With M06-SX, we obtain for rhombohedral Ga3Al5Sb7As (R3m, No. 160) a calculated bandgap energy of 0.9 eV.

Calculations on monoclinic SrAsP2 (C2/m, No. 12) with HSE06 hybrid DFT yield a calculated bandgap energy of 0.0 eV.

Calculations on Zn(OH)F (Pnma) with HSE06 hybrid DFT yield a calculated bandgap energy of 4.8 eV. When Zn(OH)F (Pna21) is measured, the optical gap is 3.25 eV (298 K, indirect transition assumed in Tauc analysis, UV-Vis Tauc plot).

Calculations on orthorhombic Pd5Li (Cmmm, No. 65) with r2SCAN+rVV10 yield a calculated bandgap energy of 0.0 eV.

With HSE06 hybrid DFT, we obtain for triclinic BaBSe3 (P1, No. 1) a calculated bandgap energy of 2.1 eV.

Calculations on Sc3Cu4 (I4/mmm) (+1.6% biaxial strain in the (001) plane, other dimensions held) with HSE06 hybrid DFT yield a calculated bandgap energy of 0.0 eV.

With r2SCAN+U, we obtain for monoclinic Li6Mn5Fe(BO3)6 (Pm, No. 6) a calculated bandgap energy of 2.8 eV.

With evGW0@PBEsol, we obtain for monoclinic LaAu2AlO4 (C2/m, No. 12) a calculated bandgap energy of 2.3 eV.

Calculations on a (110) film of Sc4RhGa3 (about 9 Å thick, with In for the outermost Ga) with HSE06 hybrid DFT yield a calculated bandgap energy of 0.0 eV.

With PBE0, we obtain for tetragonal Cd3Zn2Te5 (I-4m2, No. 119) a calculated bandgap energy of 2.3 eV. As measured, Zn0.40Cd0.60Te (alloy, F-43m) has a band gap of 1.84 eV (film, 4.5 K, exciton photoluminescence plus binding energy).

Calculations on cubic Sn6SiO8 (F-43m, No. 216) with HSE06 hybrid DFT yield a calculated bandgap energy of 2.2 eV.

With HSE06 hybrid DFT, we obtain for spinel manganese ferrite a calculated bandgap energy of 1.6 eV. In the lab, MnFe2O4 (Fd-3m) shows a band gap of 1.5 eV (nanostructure, 6 nm, diffuse reflectance).

With r2SCAN meta-GGA, we obtain for orthorhombic TiMo2Ga (Ama2, No. 40) a calculated bandgap energy of 0.0 eV.

With r2SCAN meta-GGA, we obtain for Zn2P2O7 (P21/c) a calculated bandgap energy of 4.7 eV.

Calculations on skutterudite Sn3Ir2S3 (R-3, No. 148) with r2SCAN meta-GGA yield a calculated bandgap energy of 1.0 eV.

Calculations on monoclinic Ag2CuHgF6 (P2_1/c, No. 14) with r2SCAN+U yield a calculated bandgap energy of 1.1 eV.

With DFT (PBEsol), we obtain for the (001) surface plane of orthorhombic CrCo2 (Cmcm, No. 63) (3.9 Å thin film) (remark: doubtful) a calculated bandgap energy of 0.0 eV.

Calculations on rhombohedral Sr6CdZr(BO3)6 (R-3, No. 148) with HSE06 hybrid DFT yield a calculated bandgap energy of 5.9 eV.

Calculations on tetragonal PbZnO2 (P4mm, No. 99) with LAK yield a calculated bandgap energy of 0.9 eV.

With HSE06 hybrid DFT, we obtain for orthorhombic Li2GeSiS4 (Pmn2_1, No. 31) a calculated bandgap energy of 2.5 eV.

Calculations on monoclinic MoH2F8 (P2_1, No. 4) with HSE06 hybrid DFT yield a calculated bandgap energy of 5.4 eV.

Calculations on orthorhombic VFe2AlB4 (Pmmm, No. 47) with r2SCAN meta-GGA yield a calculated bandgap energy of 0.0 eV.

With HSE06 hybrid DFT, we obtain for triclinic C24H24MnN2O8 (P-1, No. 2) a calculated bandgap energy of 2.6 eV.

With r2SCAN+rVV10, we obtain for rhombohedral LaNiAl4Ge2 (R-3m, No. 166) (under biaxial strain of +2% in the (0001) plane) a calculated bandgap energy of 0.0 eV.

Calculations on monoclinic Y4Se5S (C2/m, No. 12) with HSE06 hybrid DFT yield a calculated bandgap energy of 0.9 eV.

With DFT (PBEsol), we obtain for monoclinic Al6P3SbAs2 (Cm, No. 8) (keeping the Ga6P3SbAs2 lattice) a calculated bandgap energy of 1.0 eV.

With HSE06 hybrid DFT, we obtain for tetragonal ScZn2Sb (I4/mmm, No. 139) (keeping the ScAu2Sb lattice) a calculated bandgap energy of 0.0 eV.

Calculations on tetragonal Ta2NbGa (P4/mmm, No. 123) with r2SCAN meta-GGA yield a calculated bandgap energy of 0.0 eV.

Calculations on cubic MnCoSb (Fm-3m, No. 225) with r2SCAN meta-GGA yield a calculated bandgap energy of 0.0 eV.

With HSE06 hybrid DFT, we obtain for hexagonal K2NaBi (P6_3/mmc, No. 194) a calculated bandgap energy of 0.4 eV.

With DD-PBE0, we obtain for Sr3ZnTaNbO9 (P3m1) a calculated bandgap energy of 5.1 eV.

With evGW@r2SCAN, we obtain for orthorhombic Pb4SnS3Se2 (Imm2, No. 44) (under biaxial strain of -1% in the (100) plane) a calculated bandgap energy of 0.2 eV.